DFT results

monoclinic FeHf2P in No. 11; r²SCAN; states at the Fermi level 0.40 per eV per atom
β-SrCN2, point defect N_i, growth conditions most conducive to defect formation; r2SCAN with HSE06 band edges; formation energy with Fermi level at valence band top (charge +1) 3.75 eV; formation energy with Fermi level at valence band top (charge 0) 4.75 eV; formation energy with Fermi level at valence band top (charge -1) 6.74 eV; formation energy with Fermi level at valence band top (charge -2) 10.25 eV; formation energy with Fermi level at valence band top (charge -3) 15.61 eV
tetragonal Al2BeSe4 (1 0 1) in No. 82; r2SCAN+rVV10 (remark: may be polar); surface energy 0.67 J/m2
RbAgPu2Te4 in Cmcm; r2SCAN+rVV10; electrons per atom (filled shells, Rb 4p) 6.0; band centre from the valence band top (filled shells, Rb 4p) -11.23 eV; electrons per atom (filled shells, Ag 4d) 9.9; band centre from the valence band top (filled shells, Ag 4d) -4.35 eV; electrons per atom (filled shells, Pu 6d) 2.1; electrons per atom (filled shells, Pu 5f) 5.4
cubic Pb2K2O3 in No. 199; r2SCAN+rVV10; volume 20.8 Å³/atom [measured: volume 21.31 Å³/atom (diffraction)]
trigonal silicon nitride (10-10) covered by cubic FeCo(110); r2SCAN+rVV10; shortest distance across 1.95 Å; interface dipole 0.32 eV
monoclinic V2MgSe4 in No. 12; r²SCAN; elastic constant (C44) 47.6 GPa; elastic constant (C55) 39.7 GPa; elastic constant (C66) 27.7 GPa; elastic constant (C15) -5.0 GPa; elastic constant (C25) 1.3 GPa; elastic constant (C35) -6.3 GPa
Ag, vacancy-mediated Ga diffusion on the Ag sublattice; r²SCAN; migration barrier (in all three dimensions) 0.50 eV; top of the highest hop in which the guest moves 0.32 eV; activation energy of diffusion 1.26 eV; vacancy formation energy 0.86 eV; solute-vacancy binding energy (positive if they attract) 0.10 eV [measured: Ag (phase not stated): activation energy of diffusion 1.688 eV (polycrystal, for Ga, 873 to 1213 K, X-ray)]